Simulation summary

formula, symmetry, case, method, result, expt.
MgS₂, No. 205, for T = 600 K, DFT (r2SCAN), 50% quantile of the κL-weighted phonon frequency distribution for a 100 nm grain size 111 cm^-1; 90% quantile of the κL-weighted phonon frequency distribution for a 100 nm grain size 218 cm^-1, -
Ba2RuIrGa6, Fm-3m, "Al substituting for Ga, 1 in 24", DFT-PBEsol, DOS near EF (about ±0.4 eV) 0.363 states/eV per atom, -
CaScInCl₆, No. 163, -, r2SCAN+rVV10, closest Sc–Cl contact distance 2.50 angstrom; closest Ca–Cl contact distance 2.72 angstrom; closest In–Cl contact distance 3.12 angstrom, -
CaSnO₃, No. 127, -, DFT (r2SCAN), volume 12.6 Å3/atom, CaSnO3 (Pm-3m): volume 10.97 Å³/atom (diffraction)
Ni₃AsS, No. 26, -, DFT (r2SCAN), number of electrons in occupied 3p states per S atom 4.6; S 3p-band center vs. EF (occupied states) -5.46 eV, -
"PdSi on top of Si(110), with segregated H", -, -, DFT (r2SCAN), interfacial energy per unit area (γ_int) 0.99 J/m2, -
U2Pt2Cd, P4/mbm, -, DFT (r2SCAN), incompressibility 108 GPa, -
MgS, No. 160, for T = 600 K, DFT (r2SCAN), phonon thermal conductivity in the a direction inside one 100 nm grain 9.6 W/m-K; phonon thermal conductivity in the b direction inside one 100 nm grain 9.6 W/m-K; grain-interior phonon thermal conductivity parallel to c at 100 nm grain size 7.7 W/m-K, -